HfPtSi in No. 216, (111)-plane biaxial strain: +1.5% by GGA-PBEsol → longitudinal sound speed in the polycrystalline material 4.603 km s⁻¹, S-wave velocity of the polycrystalline material 2.388 km s⁻¹, ΘD (elastic) 299.3 K
DyGa₃ in No. 221 by r²SCAN → density 8.15 g cm⁻³, formation energy with respect to competing phases 34 meV per atom, electronic density of states at the Fermi level N(EF) 0.40 per eV per atom
KNaHgTe₂ in No. 119, element: K by r2SCAN, harmonic → lowest zone-centre optical mode frequency calculated with r2SCAN (negative if imaginary) 51 cm-1, r2SCAN maximum zone-center phonon frequency without the nonanalytic correction 201 cm-1, min. cell-doubling phonon freq. (r2SCAN, imaginary as negative) 8 cm-1, most negative vibrational frequency with the r2SCAN meta-GGA (0 if all frequencies are real) 0 cm-1, maximum phonon frequency (r2SCAN) 207 cm-1, r2SCAN phonon frequency averaged over all modes 91 cm-1
Bi₆UO₁₂ in No. 148 by r²SCAN → magnetization M 0.00 μB per atom
Sc₂SN in No. 123 by LDA → theoretical Eg 0.00 eV
HgZn₂S₃ in No. 156 by AM05 → hole effective mass (harmonic mean over directions) 0.325 m₀, VRH shear modulus G 25.86 GPa, Young's modulus (Voigt–Reuss–Hill average) 68.54 GPa, elastic stiffness constant C11 101.9 GPa, elastic stiffness constant C12 44.87 GPa
Rh₂AlZn in No. 123 by AM05 → average volume per atom 13.1 Å3/atom
MgGeP₂ (magnesium germanium diphosphide) in No. 122 by GGA-PBEsol → average volume per atom 21.9 Å3/atom
TlFeO₃ in No. 194 by r2SCAN+rVV10 → theoretical Eg 0.57 eV
SbI3 in C2/m by r²SCAN → average volume per atom 44.8 Å3/atom [measured: SbI3 (R-3): volume 42.20 Å³/atom (diffraction)]
CrAsO4 in I41md, start: r²SCAN by G0W0 from r2SCAN → Eg (G0W0/r2SCAN) 1.47 eV, minimum spin-conserving direct band gap (r2SCAN+G0W0) 2.00 eV, energy separation between spin-up and spin-down conduction band edges from one-shot GW on r2SCAN 0.00 eV, spin splitting ΔE_VBM (G₀W₀/r²SCAN) 0.00 eV
ordered Ga₀.₅Al₀.₅N in No. 156, +2.4% biaxial (0001) strain at constant perpendicular cell length by HSE06@PBE → theoretical smallest valence-to-conduction band gap at the same k-point 3.778 eV